Eu5Pt2 (C2/c, #15) was studied in r2SCAN, where its net moment equals 5.2 μB/atom.
Within r2SCAN+rVV10 shifted to the HSE06 gap, Br6InY (C2, #5) is found to have a refractive index at long wavelengths of 1.94, an electronic permittivity of 3.75, a refractive index at 589 nm of 2.00, a birefringence at long wavelengths of 0.031, a birefringence at 589 nm of 0.039 and a Abbe number of 21.
Within r2SCAN+U+rVV10, FeO5PdSb (P2/m, #10) is found to have a volume of 11 Å³/atom.
Within r2SCAN+rVV10 and r2SCAN, ordered ZnTe0.5Se0.5 (Cm, #8) is found to have a mean longitudinal polar phonon of 28 meV.
O3SbSc (C2/c, #15) was studied in r2SCAN, where its bulk over shear modulus equals 1.41, its longitudinal sound speed equals 5.30 km/s, its transverse sound speed equals 3.20 km/s, its mean sound speed equals 3.54 km/s, its Debye temperature equals 438 K and its minimum lattice thermal conductivity equals 1.1 W/(m K).
Within r2SCAN, neodymium tetraboride (P4/mbm, #127) is found to have a bulk modulus of 180 GPa.
CuHfZn (Immm, #71) was studied in PET-OMAD-S (machine-learned potential), where its lowest optical phonon at the zone centre (negative if imaginary) equals 43.34 cm⁻¹.
Within r2SCAN+SOC, InNbO3 (R-3, #148) (remark: The undoped crystal's own electrons and holes change the coefficient by 10 μV/K or more up to 10¹⁸ per cm³ at 900 K, and the second set's often at heavier doping and lower temperature too. Those values hang on the gap, and on giving electrons and holes the same relaxation time. r2SCAN usually makes a gap too narrow. HSE06 gives these bands a gap of 1.53 eV) is found to have a undoped carriers of each sign (600 K) of 5.6e+15 per cm³ and a undoped carriers of each sign (900 K) of 3.4e+17 per cm³.
AlGa2LuNi4 (R-3m, #166) (under biaxial strain of +0.5% in the (10-10) plane) was studied in MACE-MPA-0 (machine-learned potential), where its volume equals 14 Å³/atom.
Within r2SCAN, α-WB (I41/amd) is found to have a superconducting temperature at other mu star (0.10) of 2.3 K and a superconducting temperature at other mu star (0.16) of 0.60 K.
NiAs-type zirconium monotelluride (P6_3/mmc, #194) was studied in r2SCAN, where its volume equals 24 Å³/atom. Experimentally, ZrTe (P63/mmc) has a volume of 22.75 Å³/atom (diffraction).
Tl2MgTe2 (Ibam) was studied in r2SCAN+rVV10, where its field gradient Vzz (Te) equals -6.94 ×10²¹ V/m² and its field gradient's asymmetry (Te) equals 0.74.
rutile stannic oxide (P4_2/mnm, #136) was studied in PBEsol, where its mean electron mass equals 0.18 m_e. Experiment gives it an electron mass of 0.24 m_e (rutile).
Within r2SCAN, Al4Ni13Y6 (Im-3m, #229) is found to have a states at the Fermi level per eV per atom of its element (Y 4d) of 0.38, a states at the Fermi level per eV per atom of its element (Ni 3d) of 0.23 and a states at the Fermi level per eV per atom of its element (Al 3p) of 0.34.
Within r2SCANh, Ag3O4Ta (P4_122, #91) is found to have an energy of formation of -1.4 eV/atom.
selenium disulfide (C2, #5) was studied in r2SCAN+SOC, where its undoped conductivity over relaxation time (best conducting, 900 K) equals 0.00056 ×10¹⁸ per Ω m s, its undoped conductivity over relaxation time (second, 900 K) equals 0.00037 ×10¹⁸ per Ω m s and its undoped conductivity over relaxation time (third, 900 K) equals 0.00019 ×10¹⁸ per Ω m s.